crystal & symmetry & case & experimental value & method & result \\
\hline
Zr2InN & R-3m & - & - & PET-OMAD-S (machine-learned potential) & minimum optical phonon frequency ω_min at the Γ point (imaginary modes negative) 85.22 cm-1; directionally averaged linear coefficient of thermal expansion (CTE) at 300 K 7.864 10⁻⁶/K; average Grüneisen parameter at 300 K 1.412; Cp at 300 K 87.84 J/(mol K); entropy at 298.15 K 111.24 J/(mol K) \\
TiAl & P-6m2 & - & TiAl (L1_0, P4/mmm): linear thermal expansion coefficient = 11 10⁻⁶/K; TiAl (P4/mmm): linear thermal expansion coefficient = 10.8 10⁻⁶/K (298 K), linear thermal expansion coefficient = 11 10⁻⁶/K (296 to 1273 K), heat capacity = 49.24 J/(mol K) (298 K) & PET-OMAD-S (machine-learned potential) & minimum optical phonon frequency ω_min at the Γ point (imaginary modes negative) 165.2 cm-1; directionally averaged linear coefficient of thermal expansion (CTE) at 300 K 11.90 10⁻⁶/K; linear thermal expansion coefficient perpendicular to the c axis at 300 K 46.78 10⁻⁶/K; linear thermal expansivity along c at 300 K -57.87 10⁻⁶/K; average Grüneisen parameter at 300 K 1.298; Cp at 300 K 46.60 J/(mol K) \\
WMo2Cr & P4/mmm & - & - & PET-OMAD-S (machine-learned potential) & minimum optical phonon frequency ω_min at the Γ point (imaginary modes negative) 148.2 cm-1; directionally averaged linear coefficient of thermal expansion (CTE) at 300 K 5.619 10⁻⁶/K; linear thermal expansion coefficient perpendicular to the c axis at 300 K 5.301 10⁻⁶/K; linear thermal expansivity along c at 300 K 6.254 10⁻⁶/K; average Grüneisen parameter at 300 K 1.691; Cp at 300 K 93.44 J/(mol K) \\
Al2CTe & I-42d & - & - & r²SCAN & minimum optical phonon frequency ω_min at the Γ point (imaginary modes negative) 120.0 cm-1; directionally averaged linear coefficient of thermal expansion (CTE) at 300 K 5.024 10⁻⁶/K; average Grüneisen parameter at 300 K 0.830; Cp at 300 K 78.96 J/(mol K); entropy at 298.15 K 87.72 J/(mol K) \\
ZrOSe & P4/nmm & - & - & PET-OMAD-S (machine-learned potential) & minimum optical phonon frequency ω_min at the Γ point (imaginary modes negative) 144.9 cm-1; directionally averaged linear coefficient of thermal expansion (CTE) at 300 K 8.327 10⁻⁶/K; linear thermal expansion coefficient perpendicular to the c axis at 300 K 6.771 10⁻⁶/K; linear thermal expansivity along c at 300 K 11.44 10⁻⁶/K; average Grüneisen parameter at 300 K 1.579; Cp at 300 K 64.83 J/(mol K) \\
BiInTe2 & R-3m & - & - & GGA-PBEsol & minimum optical phonon frequency ω_min at the Γ point (imaginary modes negative) 56.23 cm-1; directionally averaged linear coefficient of thermal expansion (CTE) at 300 K 18.10 10⁻⁶/K; average Grüneisen parameter at 300 K 1.615; Cp at 300 K 101.20 J/(mol K); entropy at 298.15 K 209.12 J/(mol K) \\
selenium dioxide (SeO2) & P212121 & - & SeO2 (P42/mbc): heat capacity = 13.937 cal/(mol K) (298 K), standard entropy = 66.72 J/(mol K) (298 K) & r²SCAN & minimum optical phonon frequency ω_min at the Γ point (imaginary modes negative) 46.65 cm-1; directionally averaged linear coefficient of thermal expansion (CTE) at 300 K 35.67 10⁻⁶/K; average Grüneisen parameter at 300 K 0.917; Cp at 300 K 58.80 J/(mol K); entropy at 298.15 K 70.71 J/(mol K) \\
Y2C3N6 & C2/m & - & - & PET-OMAD-S (machine-learned potential) & minimum optical phonon frequency ω_min at the Γ point (imaginary modes negative) 107.0 cm-1; directionally averaged linear coefficient of thermal expansion (CTE) at 300 K 7.240 10⁻⁶/K; average Grüneisen parameter at 300 K 0.911; Cp at 300 K 182.5 J/(mol K); entropy at 298.15 K 185.9 J/(mol K) \\
Mg2NiCu & Fm-3m & - & - & PET-OMAD-S (machine-learned potential) & minimum optical phonon frequency ω_min at the Γ point (imaginary modes negative) 112.0 cm-1; directionally averaged linear coefficient of thermal expansion (CTE) at 300 K 19.93 10⁻⁶/K; average Grüneisen parameter at 300 K 1.862; Cp at 300 K 95.12 J/(mol K); entropy at 298.15 K 126.88 J/(mol K) \\
strontium pyroniobate (Sr2Nb2O7) & C2/m & - & Sr2Nb2O7 (Cmc21): heat capacity = 216.6 J/(mol K) (298.15 K), standard entropy = 238.5 J/(mol K) (298.15 K, relaxation calorimetry) & PET-OMAD-S (machine-learned potential) & minimum optical phonon frequency ω_min at the Γ point (imaginary modes negative) 90.17 cm-1; directionally averaged linear coefficient of thermal expansion (CTE) at 300 K 3.869 10⁻⁶/K; average Grüneisen parameter at 300 K 0.509; Cp at 300 K 216.7 J/(mol K); entropy at 298.15 K 257.5 J/(mol K) \\
delafossite silver aluminate (AgAlO2) & R-3m & 3 GPa & - & r²SCAN & minimum optical phonon frequency ω_min at the Γ point (imaginary modes negative) 94.67 cm-1; directionally averaged linear coefficient of thermal expansion (CTE) at 300 K 6.124 10⁻⁶/K; linear thermal expansion coefficient perpendicular to the c axis at 300 K 7.738 10⁻⁶/K; average Grüneisen parameter at 300 K 1.237; Cp at 300 K 72.40 J/(mol K); entropy at 298.15 K 68.08 J/(mol K) \\
TaAl & P21/m & - & TaAl (phase not stated): linear thermal expansion coefficient = 11.43 10⁻⁶/K & GGA-PBEsol & minimum optical phonon frequency ω_min at the Γ point (imaginary modes negative) 116.9 cm-1; directionally averaged linear coefficient of thermal expansion (CTE) at 300 K 7.181 10⁻⁶/K; average Grüneisen parameter at 300 K 1.503; Cp at 300 K 46.50 J/(mol K); entropy at 298.15 K 58.42 J/(mol K) \\
ZrPdSi & Pnma & - & - & r²SCAN & minimum optical phonon frequency ω_min at the Γ point (imaginary modes negative) 105.2 cm-1; directionally averaged linear coefficient of thermal expansion (CTE) at 300 K 8.261 10⁻⁶/K; average Grüneisen parameter at 300 K 1.865; Cp at 300 K 68.70 J/(mol K); entropy at 298.15 K 83.49 J/(mol K) \\
TaS4 & P4/mcc & - & - & GGA-PBEsol & minimum optical phonon frequency ω_min at the Γ point (imaginary modes negative) 130.5 cm-1; directionally averaged linear coefficient of thermal expansion (CTE) at 300 K 9.665 10⁻⁶/K; average Grüneisen parameter at 300 K 1.069; Cp at 300 K 112.30 J/(mol K); entropy at 298.15 K 127.00 J/(mol K) \\
PbSi3O8 & P2/m & - & - & GGA-PBEsol & minimum optical phonon frequency ω_min at the Γ point (imaginary modes negative) 130.9 cm-1; directionally averaged linear coefficient of thermal expansion (CTE) at 300 K 4.906 10⁻⁶/K; average Grüneisen parameter at 300 K 1.144; Cp at 300 K 196.8 J/(mol K); entropy at 298.15 K 161.9 J/(mol K) \\
GaAlP2 & P2/m & - & - & PET-OMAD-S (machine-learned potential) & minimum optical phonon frequency ω_min at the Γ point (imaginary modes negative) 63.06 cm-1; directionally averaged linear coefficient of thermal expansion (CTE) at 300 K 4.746 10⁻⁶/K; average Grüneisen parameter at 300 K 0.607; Cp at 300 K 85.92 J/(mol K); entropy at 298.15 K 99.24 J/(mol K) \\
Y3InO & Pm-3m & - & - & PET-OMAD-S (machine-learned potential) & minimum optical phonon frequency ω_min at the Γ point (imaginary modes negative) 113.5 cm-1; directionally averaged linear coefficient of thermal expansion (CTE) at 300 K 10.96 10⁻⁶/K; average Grüneisen parameter at 300 K 1.532; Cp at 300 K 116.80 J/(mol K); entropy at 298.15 K 165.55 J/(mol K) \\
Sn2PbSiO8 & C2/m & - & - & PET-OMAD-S (machine-learned potential) & minimum optical phonon frequency ω_min at the Γ point (imaginary modes negative) 90.92 cm-1; directionally averaged linear coefficient of thermal expansion (CTE) at 300 K 6.162 10⁻⁶/K; average Grüneisen parameter at 300 K 1.196; Cp at 300 K 222.4 J/(mol K); entropy at 298.15 K 211.9 J/(mol K) \\
CuGa3P2Se2 & P-4m2 & - & - & GGA-PBEsol & minimum optical phonon frequency ω_min at the Γ point (imaginary modes negative) 53.60 cm-1; directionally averaged linear coefficient of thermal expansion (CTE) at 300 K 6.443 10⁻⁶/K; average Grüneisen parameter at 300 K 0.825; Cp at 300 K 182.72 J/(mol K); entropy at 298.15 K 249.28 J/(mol K) \\
HfGe3O8 & Cmmm & - & - & PET-OMAD-S (machine-learned potential) & minimum optical phonon frequency ω_min at the Γ point (imaginary modes negative) 75.27 cm-1; directionally averaged linear coefficient of thermal expansion (CTE) at 300 K 4.450 10⁻⁶/K; average Grüneisen parameter at 300 K 0.966; Cp at 300 K 220.0 J/(mol K); entropy at 298.15 K 200.4 J/(mol K) \\
TaCr2 & Fd-3m & - & standard entropy = 88.1 J/(mol K) (cubic, 298 K); TaCr2 (phase not stated): heat capacity = 17.34 cal/(mol K) (298 K) & GGA-PBEsol & minimum optical phonon frequency ω_min at the Γ point (imaginary modes negative) 153.7 cm-1; directionally averaged linear coefficient of thermal expansion (CTE) at 300 K 5.479 10⁻⁶/K; average Grüneisen parameter at 300 K 1.490; Cp at 300 K 70.92 J/(mol K); entropy at 298.15 K 86.25 J/(mol K) \\
CaHgO2 & R-3m & - & - & GGA-PBEsol & minimum optical phonon frequency ω_min at the Γ point (imaginary modes negative) 115.0 cm-1; directionally averaged linear coefficient of thermal expansion (CTE) at 300 K 8.948 10⁻⁶/K; linear thermal expansion coefficient perpendicular to the c axis at 300 K 12.10 10⁻⁶/K; linear thermal expansivity along c at 300 K 2.653 10⁻⁶/K; average Grüneisen parameter at 300 K 0.882; Cp at 300 K 84.12 J/(mol K) \\
AgCuAl2Se4 & I-42m & - & - & PET-OMAD-S (machine-learned potential) & minimum optical phonon frequency ω_min at the Γ point (imaginary modes negative) 48.77 cm-1; directionally averaged linear coefficient of thermal expansion (CTE) at 300 K 5.276 10⁻⁶/K; average Grüneisen parameter at 300 K 0.603; Cp at 300 K 185.68 J/(mol K); entropy at 298.15 K 289.12 J/(mol K) \\
Ba4SiGe & R-3m & - & - & r²SCAN & minimum optical phonon frequency ω_min at the Γ point (imaginary modes negative) 49.06 cm-1; directionally averaged linear coefficient of thermal expansion (CTE) at 300 K 17.27 10⁻⁶/K; average Grüneisen parameter at 300 K 1.215; Cp at 300 K 149.70 J/(mol K); entropy at 298.15 K 296.52 J/(mol K) \\
YO2 & C2/m & - & - & GGA-PBEsol & minimum optical phonon frequency ω_min at the Γ point (imaginary modes negative) 138.1 cm-1; directionally averaged linear coefficient of thermal expansion (CTE) at 300 K 6.619 10⁻⁶/K; average Grüneisen parameter at 300 K 1.135; Cp at 300 K 59.43 J/(mol K); entropy at 298.15 K 57.96 J/(mol K) \\
Ca3Se2Te & P-3m1 & - & - & PET-OMAD-S (machine-learned potential) & minimum optical phonon frequency ω_min at the Γ point (imaginary modes negative) 82.55 cm-1; directionally averaged linear coefficient of thermal expansion (CTE) at 300 K 17.09 10⁻⁶/K; linear thermal expansion coefficient perpendicular to the c axis at 300 K 23.73 10⁻⁶/K; linear thermal expansivity along c at 300 K 3.826 10⁻⁶/K; average Grüneisen parameter at 300 K 1.584; Cp at 300 K 147.12 J/(mol K) \\
NbH & Cccm & - & - & GGA-PBEsol & minimum optical phonon frequency ω_min at the Γ point (imaginary modes negative) 151.8 cm-1; directionally averaged linear coefficient of thermal expansion (CTE) at 300 K 4.823 10⁻⁶/K; average Grüneisen parameter at 300 K 1.316; Cp at 300 K 26.08 J/(mol K); entropy at 298.15 K 32.12 J/(mol K) \\
HfRu2Si & Fm-3m & - & - & GGA-PBEsol & minimum optical phonon frequency ω_min at the Γ point (imaginary modes negative) 195.2 cm-1; directionally averaged linear coefficient of thermal expansion (CTE) at 300 K 6.792 10⁻⁶/K; average Grüneisen parameter at 300 K 1.925; Cp at 300 K 92.68 J/(mol K); entropy at 298.15 K 111.44 J/(mol K) \\
YZr3N4 & Pm-3m & - & - & GGA-PBEsol & minimum optical phonon frequency ω_min at the Γ point (imaginary modes negative) 192.4 cm-1; directionally averaged linear coefficient of thermal expansion (CTE) at 300 K 6.672 10⁻⁶/K; average Grüneisen parameter at 300 K 1.804; Cp at 300 K 162.24 J/(mol K); entropy at 298.15 K 151.68 J/(mol K) \\
RhAsTe & P213 & - & - & PET-OMAD-S (machine-learned potential) & minimum optical phonon frequency ω_min at the Γ point (imaginary modes negative) 91.47 cm-1; directionally averaged linear coefficient of thermal expansion (CTE) at 300 K 8.472 10⁻⁶/K; average Grüneisen parameter at 300 K 1.567; Cp at 300 K 71.25 J/(mol K); entropy at 298.15 K 95.91 J/(mol K) \\
Ba2ZrPdO6 & Fm-3m & - & - & r²SCAN & minimum optical phonon frequency ω_min at the Γ point (imaginary modes negative) 120.5 cm-1; directionally averaged linear coefficient of thermal expansion (CTE) at 300 K 7.914 10⁻⁶/K; average Grüneisen parameter at 300 K 1.603; Cp at 300 K 205.0 J/(mol K); entropy at 298.15 K 223.6 J/(mol K) \\
HfZr3N4 & Pmmm & - & - & GGA-PBEsol & minimum optical phonon frequency ω_min at the Γ point (imaginary modes negative) 126.7 cm-1; directionally averaged linear coefficient of thermal expansion (CTE) at 300 K 6.109 10⁻⁶/K; average Grüneisen parameter at 300 K 1.786; Cp at 300 K 160.08 J/(mol K); entropy at 298.15 K 157.60 J/(mol K) \\